Computed values

| Formula | Symmetry | Theory | Volume [Å³/atom] | observed |
|---|---|---|---|---|
| CoGa₃ intermetallic | #136 | RPBE | 16.3 | volume = 15.60 Å³/atom (diffraction) |
| Na3MoBr8 | C222 | r²SCAN+U+rVV10 | 29.8 | - |
| K3Sb | P63/mmc | PBEsol | 41.7 | volume = 42.02 Å³/atom (diffraction) |
| magnesium cadmium mercury telluride MgCdHg₂Te₄ | #156 | MACE-MPA-0 (machine-learned potential) | 36.4 | - |